Computed values

At the r²SCAN+rVV10 with HSE06 band edges level, O on S's site in Ga2TeS4 [I4/m] (in the growth that favours it most) (remark: further charges may be stable) shows a formation energy with the Fermi level at midgap of 0.99 eV.
According to r2SCAN meta-GGA, orthorhombic ScTi2N3 [Immm, No. 71] has a G of 190.2 GPa and a Young's modulus (Y) of 461 GPa.
According to r²SCAN+U, cubic K3Co(NO2)6 [Fm-3, No. 202] has an EFG tensor eigenvalue Vzz for Co of 0.00 ×10²¹ V/m², an EFG tensor eigenvalue Vzz for N of -7.98 ×10²¹ V/m², an electric field gradient asymmetry η at the nitrogen nucleus of 0.30, a N NQCC (absolute value) of 3.95 MHz, a highest-frequency N NQR line of 3.26 MHz and an EFG tensor eigenvalue Vzz for O of -20.9 ×10²¹ V/m².
At the r2SCAN meta-GGA level, rhombohedral Cd3Hf5O13 [R-3, No. 148] shows a bulk modulus of 174 GPa.
According to r²SCAN+rVV10, triclinic C14H10F2O4S2 [P-1, No. 2] has a formation energy of -0.28 eV/atom.
According to r2SCAN meta-GGA, CoHC5O4 [C2/m] has an opposite-spin valence band edge below the VBM of 0.86 eV and a spin splitting between the conduction band edges of 0.25 eV.
According to r2SCAN meta-GGA, rhombohedral Mg3TiTa3N8 [R-3m, No. 166] has a DOS(EF) of 0.17 per eV per atom.
At the r2SCAN meta-GGA level, the orthorhombic Ca2MgNi2 (101) surface [Immm, No. 71] (Mg-terminated, with Ca beneath and, on the other side, Ca-terminated, with 2 Ni beneath) shows a mean surface excess energy per unit area of 1.04 J/m^2 and a mean tensile surface stress τ (in-plane average) of 1.3 N/m.
At the DFT (PBEsol) level, tetragonal Ag3AlS4 [I-42m, No. 121] shows a density of states within about 0.2 eV of the Fermi energy of 0.709 states/eV per atom.
At the HSE06 hybrid DFT level, C2H6MgO6 [Pbca] shows a theoretical energy band gap of 6.93 eV.
At the HSE06 hybrid DFT level, YNaSSe [Cmmm] shows a V/N of 23.9 A^3/atom.
According to r²SCAN with spin–orbit coupling, cubic Hf2MnRu [Fm-3m, No. 225] has a net spin magnetization of 0.20 T.
According to an NMR calculation (GIPAW in r²SCAN-L, calibrated on measured shifts), orthorhombic Be2PH [Pmc21, No. 26] has a NMR chemical shift of phosphorus-31 of -456 ppm.
According to HSE06 hybrid DFT, orthorhombic TlAsO4 [Cmcm, No. 63] has a theoretical energy band gap of 2.09 eV.
According to r2SCAN meta-GGA, the cubic TaRu3 (221) surface [Pm-3m, No. 221] has a workfunction of 4.43 eV.
At the revTPSS level, tetragonal ordered MgS0.5Se0.25Te0.25 [P-4m2, No. 115] shows a V/N of 26.3 A^3/atom.
At the r2SCAN meta-GGA level, monoclinic Y6GeP2S3 [C2/m, No. 12] shows a DOS(EF) of 0.25 per eV per atom.
At the optPBE-vdW level, rhombohedral ordered Ge0.375Si0.625 [R3m, No. 160] (uniaxially strained by +1.6% along [0001], zero transverse strain) shows an energy relative to the unstrained structure of 2.756 meV/atom and a uniaxial stress (tension positive) of 2.586 GPa.
According to PET-OMat-S (machine-learned potential), HfNiGe [P-6m2] has an elastic tensor component C44 of 86.46 GPa, a maximum zone-centre phonon frequency ω_max of the modelled cell of 278.9 1/cm, a polycrystalline Poisson's ratio ν (Hill average) of 0.295, a longitudinal acoustic velocity (polycrystalline average) of 4.676 km s⁻¹, a transverse acoustic velocity vT in polycrystalline form of 2.520 km s⁻¹ and a θD^el of 335.8 K.
According to r2SCAN meta-GGA, hexagonal VSe [P63/mmc, No. 194] has a (s11 + s12) at T = 0 K of 8.23 1/TPa, a 0 K compliance matrix element S13 of -3.71 1/TPa and a 0 K compliance matrix element S33 of 10.6 1/TPa.
At the r²SCAN+U level, rhombohedral CdCrF6 [R-3, No. 148] shows a √⟨u²⟩ per Cartesian component for Cd at 298 K of 0.144 Å, a √⟨u²⟩ per Cartesian component for Cr at 298 K of 0.126 Å and a √⟨u²⟩ per Cartesian component for F at 298 K of 0.162 Å.
According to r²SCAN+rVV10, orthorhombic CH5FO4PSc [P212121, No. 19] has an EFG tensor eigenvalue Vzz for P of -3.00 ×10²¹ V/m², an electric field gradient asymmetry η at the phosphorus nucleus of 0.34, an EFG tensor eigenvalue Vzz for F of 3.85 ×10²¹ V/m² and an electric field gradient asymmetry η at the fluorine nucleus of 0.49.
At the r2SCAN meta-GGA level, La3Cu2Sn7 [Cmmm] shows an absorptive part of the interband relative permittivity at 3 eV of 17 and an absorptive part of the interband relative permittivity at 5 eV of 6.9.
According to r²SCAN+D3(BJ), ZrSe3 [P21/m] (+2% uniaxial strain along [010]) has an energy relative to the unstrained structure of 3.581 meV/atom and a uniaxial stress (tension positive) of 2.363 GPa.
At the r²SCAN+rVV10 level, SiO2–Al2O3–ZrO2 glass (56.6 mol% SiO2, 25.8 mol% Al2O3, 17.6 mol% ZrO2) (remark: a learned potential made the glass) shows a Cahill minimum lattice thermal conductivity at 300 K of 1.1 W m⁻¹ K⁻¹, a Cahill-Pohl minimum thermal conductivity at high temperature of 1.4 W m⁻¹ K⁻¹, a longitudinal sound velocity vl of 6.17 km s⁻¹ and a S-wave velocity of 3.58 km s⁻¹.
According to r2SCAN meta-GGA, Cs3In2F9 [P-3m1] has a VB1–VB2 splitting of 0.00 eV.
At the HSE06 hybrid DFT level, monoclinic Sn3O4 [P21/c, No. 14] shows a theoretical energy band gap of 2.69 eV. In the lab, Sn3O4 (P21/c) shows a band gap of 2.61 eV (nanostructure, diffuse reflectance).
According to r²SCAN with the coupling to phonons, orthorhombic Y3Se4 [Cmmm, No. 65] has a Sommerfeld coefficient γ (r2SCAN, SOC-corrected where applicable) of 5.14 mJ/(mol K²).
According to r2SCAN meta-GGA, tetragonal Ba3Y2O5Cl2 [I4/mmm, No. 139] has a Ba 5p orbital occupancy per atom of 5.9, a barycentre of the filled part of the Ba 5p band referenced to the valence band edge Ev of -11.21 eV, an Y 4d orbital occupancy per atom of 1.4, a barycentre of the filled part of the Y 4d band referenced to the valence band edge Ev of -1.81 eV, an O 2p orbital occupancy per atom of 5.1 and a barycentre of the filled part of the O 2p band referenced to the valence band edge Ev of -1.15 eV.
At the PBE0 level, the Ga_Al–V_O center in corundum (Al2O3) shows a (2+/0) charge transition level above the VBM of 3.61 eV, a (0/−) charge transition level above the VBM of 7.56 eV and a (−/2−) charge transition level above the VBM of 7.71 eV.
At the r²SCAN+rVV10 level, rhombohedral La8SbAs3Te4 [R-3m, No. 166] shows a D(EF) with spin-orbit interaction of 0.41 per eV per atom.
At the r²SCAN+U level, Ba2AmMoO6 [C2/m] shows a DOS(EF) of 0.033 per eV per atom.